First-principles data

At the RS-DDH level, cubic potassium strontium rhodium hydride (KSrRhH6) (space group No. 216) (+2% biaxial strain in the (110) plane) shows a calculated band gap Eg of 5.36 eV.
According to r2SCAN meta-GGA, triclinic lanthanum sodium bismuth sulfide (LaNa2BiS4) (space group No. 2) (-2% uniaxial strain along [001]) has a distance from sodium to the furthest atom in its first coordination sphere of 3.036 Å and a mean lateral strain ε_lat of 0.457 %.
In the lab, FeGaO3 (Pna21) shows an ordered moment of 3.9 μB (for Fe, Fe1 site). In the lab, FeGaO3 (orthorhombic Pc2_1n, Pna21) shows a saturation moment per atom of 0.09 μB (ceramic, 5 K, vibrating sample magnetometry). According to r²SCAN+U+rVV10, polar corundum FeGaO3 has a maximum local moment m_max of 3.92 Bohr magnetons, a μ0M of 0.00 T and an energy gain of the FM state over the most stable alternative spin configuration of -151 meV per magnetic atom.
According to r²SCAN+rVV10 shifted to the HSE06 gap, C5H6BrClN4 (space group C2/c) has a static refractive index n(0) of 1.84, an ε∞ of 3.39, a real refractive index (589 nm) of 1.89, an optical anisotropy Δn in the long-wavelength limit of 0.250, a birefringence at 589 nm of 0.269 and an Abbe value of 22.